DFT results

## MgAgAs-type HfNiSn
r2SCAN results
minimum optical phonon frequency ω_min at the Γ point (imaginary modes negative): 172.3 1/cm

## ILi in Fm-3m, cubic, +2% uniaxial strain along [001], other dimensions held
PBE results
minimum optical phonon frequency ω_min at the Γ point (imaginary modes negative): 46.43 1/cm

## alpha-quartz O2Si, +1.2% uniaxial strain along [0001]
PBEsol results
minimum optical phonon frequency ω_min at the Γ point (imaginary modes negative): 116.0 1/cm
lattice thermal conductivity at 300 K, averaged over x, y and z: 4.648 W m⁻¹ K⁻¹
κ_lat ⊥ c at 300 K: 3.752 W m⁻¹ K⁻¹
lattice contribution to the c-axis thermal conductivity at 300 K: 6.440 W m⁻¹ K⁻¹
isotopically pure lattice thermal conductivity κ_pure at 300 K, averaged over x, y and z: 4.658 W m⁻¹ K⁻¹
measured: unstrained O2Si (P3121): thermal conductivity = 6.21 W/(m K) (single crystal, in the basal plane, 300 K, TPRC recommended value from compiled measurements); unstrained O2Si (quartz, P3121): thermal conductivity = 7.7 W/(m K), thermal conductivity = 13 W/(m K) (single crystal, along c, 298 K)

## Cu2InSb in P-6m2, hexagonal
r2SCAN results
minimum optical phonon frequency ω_min at the Γ point (imaginary modes negative): 105.7 1/cm
300 K lattice-scattering resistivity in the basal plane: 6.981 uOhm cm
e-ph resistivity at 300 K (I ∥ c): 10.98 uOhm cm
λ_ep: 0.320
electron mean free path at 300 K: 15.77 nm

## AgCuIrRu in P3m1, trigonal
r2SCAN results
minimum optical phonon frequency ω_min at the Γ point (imaginary modes negative): 55.11 1/cm

## BGa2P3 in P3m1, trigonal
PBEsol results
minimum optical phonon frequency ω_min at the Γ point (imaginary modes negative): 73.22 1/cm

## zinc-blende ZnS in F-43m, +2.4% biaxial strain in the (001) plane, other dimensions held
Stillinger-Weber (force field) results
minimum optical phonon frequency ω_min at the Γ point (imaginary modes negative): 451.8 1/cm

## antifluorite Rb2S, at 8 GPa
LDA results
minimum optical phonon frequency ω_min at the Γ point (imaginary modes negative): 118.4 1/cm
average high-frequency dielectric constant: 3.717
polarization-averaged long-wavelength refractive index: 1.928
birefringence (n_e − n_o): 0.000

## AlB2-type B2Y in P6/mmm, hexagonal, -1.5% biaxial strain in the (10-10) plane
r2SCAN results
minimum optical phonon frequency ω_min at the Γ point (imaginary modes negative): 367.1 1/cm
λ_ep: 0.406
electron mean free path at 300 K: 10.18 nm

## CMo2NZr2 in I-4m2, tetragonal
MACE-MPA-0 (machine-learned potential) results
minimum optical phonon frequency ω_min at the Γ point (imaginary modes negative): -153.7 1/cm

## AsB2Sb in P-4m2, tetragonal
PBE+D4 results
minimum optical phonon frequency ω_min at the Γ point (imaginary modes negative): 153.9 1/cm

## GeMg4Si in P4/mmm, tetragonal, -1.5% uniaxial strain along [100]
PBE results
minimum optical phonon frequency ω_min at the Γ point (imaginary modes negative): 135.8 1/cm

## CdMgTe2 in P-4m2, tetragonal, -2.4% uniaxial strain along [001]
PET-OMat-S (machine-learned potential) results
minimum optical phonon frequency ω_min at the Γ point (imaginary modes negative): 44.30 1/cm

## Cl3CsZn in Pm-3m, cubic
PBEsol results
minimum optical phonon frequency ω_min at the Γ point (imaginary modes negative): 38.88 1/cm
average high-frequency dielectric constant: 4.001
polarization-averaged long-wavelength refractive index: 2.000
birefringence (n_e − n_o): 0.000

## Cl2CsI in R-3m, rhombohedral
PBEsol results
minimum optical phonon frequency ω_min at the Γ point (imaginary modes negative): 41.71 1/cm

## Mo2NbTa in Fm-3m, cubic
PBEsol results
minimum optical phonon frequency ω_min at the Γ point (imaginary modes negative): 192.6 1/cm
λ_ep: 0.266
electron mean free path at 300 K: 16.41 nm

## Ag2TaTi in P-6m2, hexagonal
EAM (force field) results
minimum optical phonon frequency ω_min at the Γ point (imaginary modes negative): 32.11 1/cm

## hexagonal Li3P in P63/mmc, -1% biaxial strain in the (0001) plane
PBEsol+D3 results
minimum optical phonon frequency ω_min at the Γ point (imaginary modes negative): 129.9 1/cm

## Lu in P63/mmc, at 8 GPa
PBE results
minimum optical phonon frequency ω_min at the Γ point (imaginary modes negative): 78.72 1/cm

## Al2GaP2Sb in P3m1, trigonal
PBEsol results
minimum optical phonon frequency ω_min at the Γ point (imaginary modes negative): 51.63 1/cm

## rock-salt CdO, -0.75% biaxial strain in the (111) plane
SevenNet-0 (machine-learned potential) results
minimum optical phonon frequency ω_min at the Γ point (imaginary modes negative): 241.1 1/cm

## defect chalcopyrite Ga2HgS4
PBEsol results
minimum optical phonon frequency ω_min at the Γ point (imaginary modes negative): 59.33 1/cm
lattice thermal conductivity at 300 K, averaged over x, y and z: 3.096 W m⁻¹ K⁻¹
κ_lat ⊥ c at 300 K: 3.026 W m⁻¹ K⁻¹
isotopically pure lattice thermal conductivity κ_pure at 300 K, averaged over x, y and z: 3.120 W m⁻¹ K⁻¹

## NbCuRhAl in P4mm
PBEsol results
minimum optical phonon frequency ω_min at the Γ point (imaginary modes negative): 147.1 1/cm
300 K lattice-scattering resistivity in the basal plane: 25.65 uOhm cm
e-ph resistivity at 300 K (I ∥ c): 31.53 uOhm cm
λ_ep: 0.578
electron mean free path at 300 K: 5.297 nm

## Y2C in R-3m, +1.5% uniaxial strain along [0001]
r2SCAN results
minimum optical phonon frequency ω_min at the Γ point (imaginary modes negative): 128.7 1/cm